{"formula": "diamond cubic silicon", "measured": "Debye temperature 645 K (compiled low-temperature limit)", "xc": "B3LYP", "Debye temperature [K]": 668}